DFT results

DFT (r2SCAN) gives Ba3ScRhO6 [R-3c, rhombohedral] a vibrational free energy at 50 K of 53 meV/atom, a vibrational free energy at 100 K of 50 meV/atom, a vibrational free energy at 200 K of 38 meV/atom, a vibrational free energy at 298 K of 18 meV/atom, a vibrational free energy at 600 K of -84 meV/atom and a vibrational free energy at 1000 K of -276 meV/atom.
DFT (r2SCAN) gives SrGaO(BO3) [Pccn, orthorhombic] a hole mass parallel to the c-axis of 3.4 mₑ and an effective hole mass parallel to a of 4.9 mₑ.
r²SCAN + spin-orbit coupling gives p-type carriers in Ba3Bi2Te2S4 [R-3m, rhombohedral] (remark: The undoped crystal's own electrons and holes change the coefficient by 10 μV/K or more up to 10¹⁸ per cm³ at 300 K, up to 10¹⁹ at 600 K and up to 10²⁰ at 900 K, and the second set's often at heavier doping and lower temperature too. Those values, of which some even have their sign reversed, hang on the gap, and on giving electrons and holes the same relaxation time. r2SCAN usually makes a gap too narrow. HSE06 gives these bands a gap of 0.33 eV) a thermoelectric power (TEP) at 300 K with doping of 1e+18 per cubic centimetre of 334 μV K⁻¹, a thermoelectric power (TEP) at 300 K with doping of 1e+19 per cubic centimetre of 161 μV K⁻¹ and a thermoelectric power (TEP) at 300 K with doping of 1e+20 per cubic centimetre of 45 μV K⁻¹.
HSE06 + spin-orbit coupling gives free carriers (electrons) in MgCdTe2 [Pmn21, orthorhombic] a thermoelectric power (TEP) at 900 K with doping of 1e+18 per cubic centimetre of -406 μV K⁻¹, a thermoelectric power (TEP) at 900 K with doping of 1e+19 per cubic centimetre of -217 μV K⁻¹ and a thermoelectric power (TEP) at 900 K with doping of 1e+20 per cubic centimetre of -88 μV K⁻¹.
DFT (r2SCAN) predicts that TiAuSn [P63mc, hexagonal] has a ħω_p of 1.12 eV, an rms Fermi velocity ⟨v_F²⟩^(1/2) of 1.98 ×10⁵ m/s, a ρ0λ product of 85.3 ×10⁻¹⁶ Ω m², a smallest intraband plasma frequency of 1.05 eV, a largest principal plasma frequency of 1.25 eV and a resistivity–mean free path product along the best axis of 77.9 ×10⁻¹⁶ Ω m².
DFT (r2SCAN) predicts that LaOS [Cmce, orthorhombic] has an αe of 2.27, a polaron binding energy E_pol (electron) of 108 meV, an e⁻ polaron eff. mass of 1.5 mₑ, a Fröhlich coupling constant α for holes of 2.44, a polaron binding energy for holes of 116 meV and a hole effective mass including the polaron correction of 1.8 mₑ.
r²SCAN+rVV10 shifted to the HSE06 gap gives C14H16O4S [P-1] a refractive index in the long-wavelength limit of 1.74, a high-frequency dielectric constant ε∞ of 3.04, a n at 589 nm of 1.78, an optical birefringence (λ → ∞) of 0.243, a 589 nm birefringence of 0.281 and an Abbe number Vd of 27.
hybrid DFT (HSE06) gives the (103) surface plane of bavsiite (BaVSi2O7) (O-terminated, with O, O and BaSiO beneath, from the bulk band edges) an E_vac − E_CBM of 3.25 eV.
DFT (r2SCAN) gives ThCuAsO [P4/nmm] a percentage of solar radiation absorbed by an opaque slab of 61 %, a daylight transmission at 10 nm thickness of 27 %, a spectral width of the hyperbolic regime of 0.00 eV and an average imaginary part of the interband relative permittivity (800–2500 nm) of 3.5.
HSE06 + spin-orbit coupling gives p-type carriers in KLiTe [P4/nmm, tetragonal] a thermoelectric power (TEP) at 300 K with doping of 1e+18 per cubic centimetre of 532 μV K⁻¹, a thermoelectric power (TEP) at 300 K with doping of 1e+19 per cubic centimetre of 334 μV K⁻¹, a thermoelectric power (TEP) at 300 K with doping of 1e+20 per cubic centimetre of 144 μV K⁻¹ and a thermoelectric power (TEP) at 300 K with doping of 1e+21 per cubic centimetre of 51 μV K⁻¹.
r²SCAN+U gives double perovskite Ba2CoMoO6 an average Ba vibrational frequency ωav of 109 cm⁻¹, an average Co vibrational frequency ωav of 192 cm⁻¹, an average Mo vibrational frequency ωav of 270 cm⁻¹ and an average O vibrational frequency ωav of 393 cm⁻¹.
r²SCAN+rVV10 with HSE06 band edges gives Fd-3m Si(111) on R-3c NaNO3(0001) a valence band offset of Si with respect to NaNO3 of 3.34 eV and a conduction band offset of Si with respect to NaNO3 of -0.68 eV.
DFT (r2SCAN) predicts that ZnFeIrO6 [P-31c, trigonal] has an energy above the convex hull of 60 meV/atom, a cohesive energy (E_coh) of 4.47 eV per atom, a mass per unit volume of 7.36 g cm⁻³ and a ΔEf with SOC of -1.116 eV per atom.
r²SCAN+rVV10 gives LaInBi2 [P4/mmm, tetragonal] a number of 5p electrons per indium atom in filled states of 1.4, a number of 6s electrons per bismuth atom in filled states of 1.7, an EF-referenced center of mass of the occupied Bi 6s partial DOS of -10.62 eV, a number of 6p electrons per bismuth atom in filled states of 3.3 and an EF-referenced center of mass of the occupied Bi 6p partial DOS of -2.20 eV.
r²SCAN+rVV10 with HSE06 band edges predicts that a Pd antisite on the Rb site in Rb2Pd3Se4 [Fddd, orthorhombic] (growth conditions most conducive to defect formation) has an E_f(q = 0, EF = E_VBM) of 1.57 eV and an E_f(q = -1, EF = E_VBM) of 2.28 eV.
r²SCAN+rVV10 predicts that He [Fm-3m, cubic] has a mean on-site interatomic force constant (IFC) for He of 0.0 N/m.
r²SCAN+SOC gives the (110) surface of Pd2B [Pnnm] (6.9 Å film) a density of electronic states g(E) within roughly 0.2 eV on either side of the Fermi level of 0.319 states/eV per atom.
DFT (LDA) gives AlBN2(100) surface [P-4m2, tetragonal] (4.2 Å slab) a theoretical minimum direct energy gap of 0.907 eV.
DFT (r2SCAN) gives TiV5Ir2 [P-4m2, tetragonal] a σ_abs/V for a small spherical nanoparticle in water at λ = 400–700 nm of 10 μm²/μm³ and a σ_abs/V for a small spherical nanoparticle in water at λ = 700–1350 nm of 2.7 μm²/μm³.
hybrid DFT (HSE06) gives CeSbO4Cl [C2/m, monoclinic] a theoretical minimum vertical gap between the valence and conduction bands of 2.90 eV, a theoretical band gap with SOC of 2.78 eV and a theoretical smallest direct gap including spin–orbit coupling (SOC) of 2.80 eV.
PBEsol + spin-orbit coupling gives CaPb3 [Pm-3m, cubic] a bulk resistivity at room temperature of 43.0 micro-ohm cm.
DFT (r2SCAN) predicts that Nb2Ni [I4/mcm, tetragonal] has an electron-phonon coupling strength of 0.76, a Σλ_ν/λ for the three lowest phonon branches (ν = 1–3) of 30 %, a superconducting transition temperature of 6.2 K, an anisotropic Tc of 6.7 K, a McMillan superconducting critical temperature of 6.5 K and a superconducting transition temperature from the Allen–Dynes formula of 6.8 K.
r²SCAN+rVV10 predicts that Ag6TaVSe8 [P-4m2] has an absolute value of the nuclear quadrupole coupling constant of vanadium of 0.144 MHz and a max. NQR freq. (V) of 0.031 MHz.
DFT (LDA) predicts that PbO [Pnma, orthorhombic] (-3% (100) biaxial strain) (remark: doubtful) has a volume per atom of 17.2 Å^3/atom. As measured, unstrained PbO (P4/nmm) has a volume of 19.63 Å³/atom (78 K, diffraction).
r²SCAN and r²SCAN+rVV10 predicts that YBiOS2 [P4/nmm] has a high-frequency dielectric constant ε∞ of 12.1, an ionic dielectric constant of 89.7, an optical index n of 3.49, a refractive index anisotropy (Δn) of 1.309, a reflectivity below the band gap of 0.307 and an electronic contribution to the polarizability of 20.0 Å³ per formula unit.
revTPSS predicts that La2NiIrSi2 [Imm2, orthorhombic] has a volume per atom of 20.6 Å^3/atom.
HSE06 + spin-orbit coupling gives electrons in C2H6Ag2N12 [C2/c] (remark: The electrons are so heavy that they may hop rather than move in bands, which the calculation assumes) a thermoelectric power (TEP) at 900 K with doping of 1e+18 per cubic centimetre of -772 μV K⁻¹, a thermoelectric power (TEP) at 900 K with doping of 1e+19 per cubic centimetre of -578 μV K⁻¹, a thermoelectric power (TEP) at 900 K with doping of 1e+20 per cubic centimetre of -378 μV K⁻¹ and a thermoelectric power (TEP) at 900 K with doping of 1e+21 per cubic centimetre of -171 μV K⁻¹.
DFT (r2SCAN) gives Ru2GeAs [Pmc21, orthorhombic] a σ_abs/V for a small spherical nanoparticle in water at λ = 400–700 nm of 9.8 μm²/μm³ and a σ_abs/V for a small spherical nanoparticle in water at λ = 700–1350 nm of 3.5 μm²/μm³.
QSGW gives rocksalt CdS (uniaxial [110] strain of +1%) a theoretical minimum direct energy gap of 2.914 eV. Measurements on unstrained CdS (P63mc) find a band gap of 2.42 eV.
r²SCAN and HSE06 gives Cs2Na2IrO4 [C2/m, monoclinic] a high-frequency dielectric constant ε∞ of 3.58, an ionic dielectric constant of 6.14, an optical index n of 1.89, a refractive index anisotropy (Δn) of 0.159, a reflectivity below the band gap of 0.095 and an electronic contribution to the polarizability of 18.2 Å³ per formula unit.
r²SCAN+rVV10 predicts that Lu2SnO [P4/nmm, tetragonal] has a bulk modulus K of 96 GPa.
DFT-PBEsol gives Cs2HgF4(001) surface [I4/mmm, tetragonal] (21.4 Å slab) a surface IP of 5.01 eV.